Simulation summary

r2SCAN meta-GGA predicts that CsNaTe (P4/nmm) has a highest zone-centre vibration of the computed cell of 179.2 cm⁻¹.
r2SCAN meta-GGA gives Mg5Pd4Au (P4/mmm) a volume of 16.1 Å³ per atom.
r²SCAN+rVV10 with HSE06 band edges gives orthorhombic BaZnOS (110) covered by tetragonal MgF<sub>2</sub> (110) a valence offset (film less substrate) of -4.90 eV and a conduction offset (film less substrate) of 1.35 eV.
r2SCAN meta-GGA predicts that CdIn<sub>2</sub>S<sub>4</sub> (I4/m) has a lowest optical phonon at the zone centre (negative if imaginary) of 67.31 cm⁻¹.
r2SCAN meta-GGA gives AgIn<sub>3</sub>P<sub>2</sub>Se<sub>2</sub> (P-4m2) a band gap's slope at 300 K (by vibrations at a fixed lattice) of 0.04 meV/K, a band gap's zero point shift (by vibrations at a fixed lattice) of -32 meV and a band gap's shift at 300 K (by vibrations at a fixed lattice) of -7 meV.
r²SCAN with HSE06 band edges gives a vacancy on the Li sublattice (V<sub>Li</sub>) in Li<sub>2</sub>O<sub>2</sub> (C2/m) (host decomposition products as atomic reservoirs) (remark: further charges may be stable) a formation energy with Fermi level at valence band top (charge 0) of 0.38 eV and a formation energy with Fermi level at valence band top (charge -1) of 2.43 eV.
r2SCAN meta-GGA predicts that Ba<sub>3</sub>Ag<sub>4</sub>Au<sub>2</sub> (C2/m) has a bulk modulus of 42 GPa.
r2SCAN meta-GGA predicts that Sc<sub>4</sub>Zr<sub>7</sub>Pb<sub>2</sub>B<sub>20</sub> (P-6m2) has a mean surface energy of the equilibrium shape of 1.02 J/m², a share of the equilibrium shape on its main form of face of 75 %, a flatness of the equilibrium shape of 6.28, an elongation of the equilibrium shape of 1 and a sphericity of the equilibrium shape of 0.56.
r²SCAN+U predicts that Ba<sub>2</sub>SrFe<sub>2</sub>O<sub>6</sub> (I4/mmm) (remark: without LO-TO splitting) has a highest zone-center phonon of 583 cm⁻¹.
HSE06+SOC gives conduction electrons in Ag<sub>2</sub>CdGeO<sub>4</sub> (I-4) a Seebeck coefficient at 300 K (doping 1e+18 per cm³) of -329 μV/K, a Seebeck coefficient at 300 K (doping 1e+19 per cm³) of -148 μV/K and a Seebeck coefficient at 300 K (doping 1e+20 per cm³) of -40 μV/K.
Measurements on WO3 (P21/c) find a static permittivity of 300. r2SCAN meta-GGA predicts that WO<sub>3</sub> (Pbcn) (remark: has imaginary modes) has a static dielectric constant of 89.7.
r²SCAN+rVV10 gives orthorhombic Zn<sub>2</sub>SnO<sub>4</sub> (001) [spinel (100)] deposited on cubic PbS (100) a work of separation of 1.24 J/m², a shortest distance across of 2.31 Å and an interface dipole of 0.267 eV.
When unstrained Sn (I41/amd) is measured, the volume is 27.06 Å³/atom (298 K, diffraction). SCAN predicts that beta-Sn (I41/amd) (-1% uniaxial strain along [001]) has a volume of 27.3 Å³ per atom.
r²SCAN with HSE06 band edges gives Ta vacancy in TaRuSb (F-43m) (in the growth that favours it most) a formation energy with Fermi level at valence band top (charge +1) of 1.63 eV, a formation energy with Fermi level at valence band top (charge 0) of 2.37 eV, a formation energy with Fermi level at valence band top (charge -1) of 3.11 eV, a formation energy with Fermi level at valence band top (charge -2) of 3.86 eV and a formation energy with Fermi level at valence band top (charge -3) of 4.74 eV.
r2SCAN meta-GGA predicts that NbWB (C2/m) has a formation energy of -0.43 eV per atom.
r²SCAN shifted to the HSE06 gap predicts that Ag<sub>2</sub>PbSnF<sub>8</sub> (P2/m) has an onset of direct absorption at 1 per μm of 3.90 eV, a calculated onset above band gap of 0.20 eV, an onset of direct absorption at 10 per μm of 6.28 eV, a direct absorption at 589 nm of 0.00 per μm and an efficiency of an ideal solar cell 0.5 μm thick by direct absorption of 0.1 %.
r²SCAN+rVV10 predicts that Be4SnS4 (R-3m) has a density of 3.27 g/cm³, an energy above competing phases of 66 meV/atom, a cohesive energy of 4.51 eV/atom and a states at Fermi level of 0.07 per eV per atom.
r2SCAN meta-GGA predicts that SrNiGa (C2/m) has a width of hyperbolic range of 0.00 eV and a mean interband ε2 from 800 to 2500 nm of 35.
PET-OMat-S (machine-learned potential) gives SrAgSn<sub>3</sub> (I4mm) a lowest optical phonon at the zone centre (negative if imaginary) of 40.31 cm⁻¹.
r²SCAN and HSE06 gives La<sub>3</sub>OsO<sub>7</sub> (Cmcm) a strongest infrared line of 251 cm-1, a strongest infrared line's intensity of 1893 km/mol, a total infrared intensity of 13125 km/mol and a highest polar longitudinal frequency of 693 cm-1.
r2SCAN meta-GGA predicts that ZrW4Cu (P4/nmm) has a magnetic moment of 0.00 μB per atom.
r2SCAN meta-GGA gives ZrNbSi<sub>2</sub> (Pmc2<sub>1</sub>) a permittivity at 633 nm (ε1) of 1.4 and a permittivity at 633 nm (ε2) of 19.
r2SCAN meta-GGA gives CuAsOSe (P2<sub>1</sub>) a volume of 18.6 Å³ per atom.
r2SCAN meta-GGA predicts that Sc<sub>2</sub>CuAgSn<sub>2</sub> (P3m1) has a mean interband ε2 from 800 to 2500 nm of 16.